{"compound": "Fe₂CoPt", "space_group": "P4/mmm, no. 123", "method": "DFT-r2SCAN", "E_f [eV/atom]": -0.20}
{"compound": "Ti₃Ta₂Sb", "space_group": "P4/mmm, no. 123", "method": "DFT-r2SCAN", "ρ [g/cm3]": 9.69, "crystal binding energy relative to isolated atoms [eV/atom]": 5.61, "N(E_F) [per eV per atom]": 1.038}
{"compound": "fluorite-type AuAl₂", "system": "with the lattice vectors of AuGa₂", "method": "DFT-PBEsol", "calculated E_gap [eV]": 0.00, "experiment": "unstrained AuAl2 (Fm-3m): band gap 0 eV (a metal, no gap)"}
{"compound": "Cs2CrGeCl6", "space_group": "I4/mmm", "method": "r2SCAN+U+rVV10", "calculated lowest direct bandgap [eV]": 0.60}
{"compound": "Fe₂B₃", "space_group": "P6₃/mmc, no. 194", "method": "DFT-r2SCAN", "ρ [g/cm3]": 6.19, "energy relative to the most stable decomposition products [meV per atom]": 172, "crystal binding energy relative to isolated atoms [eV/atom]": 5.62, "N(E_F) [per eV per atom]": 0.35}
{"compound": "Y₃GeC", "space_group": "Pm-3m, no. 221", "method": "r2SCAN+rVV10", "spectral width of the hyperbolic region [eV]": 0.00, "chroma in the L*a*b* color space": 7, "L* value": 72, "a* value": -1, "b* color value (+ yellow, − blue)": 7, "minimum ħω_p over polarizations [eV]": 3.45}
{"compound": "CaSc₂S₄", "space_group": "Pnma, no. 62", "method": "DFT-r2SCAN", "net magnetization [μB per atom]": 0.00}
{"compound": "HfTiB2", "space_group": "P21/m", "method": "DFT-r2SCAN", "mean atomic volume [A^3/atom]": 11.8}
{"compound": "CdMnS₂", "space_group": "Pna2₁, no. 33", "method": "DFT-r2SCAN", "net magnetization [μB per atom]": 0.00}
{"compound": "antiperovskite La₃InN", "space_group": "Pm-3m, no. 221", "method": "PET-OMAD-S (machine-learned potential)", "remark": "without LO-TO splitting", "highest phonon wavenumber at q = 0 (without LO–TO splitting) [cm^-1]": 185}
{"compound": "paraelectric hexagonal YMnO₃", "method": "r2SCAN+U", "ρ [g/cm3]": 5.10, "experiment": "YMnO3 (hexagonal, P63cm): density 5.14 g/cm³ (single crystal)"}
{"compound": "Cs₂NaBiCl₆", "space_group": "Fm-3m, no. 225", "method": "DFT-HSE06", "calculated E_gap [eV]": 4.69, "experiment": "optical gap 3.1 eV (powder, diffuse reflectance)"}
{"compound": "LiTlCl₄", "space_group": "P-42c, no. 112", "method": "DFT-HSE06", "calculated lowest direct bandgap [eV]": 3.81, "ρ [g/cm3]": 3.14, "energy relative to the most stable decomposition products [meV per atom]": 5}
{"compound": "Er₂RhPdH", "space_group": "P4/mmm, no. 123", "method": "DFT-r2SCAN", "remark": "4f moments left out", "net magnetization [μB per atom]": 0.00}
{"compound": "Cs₂CaICl₃", "space_group": "Cmcm, no. 63", "method": "r2SCAN+rVV10", "net magnetization [μB per atom]": 0.00}
{"compound": "Zn3GeP2S2", "space_group": "Pmc21", "method": "DFT-HSE06", "mean atomic volume [A^3/atom]": 20.1}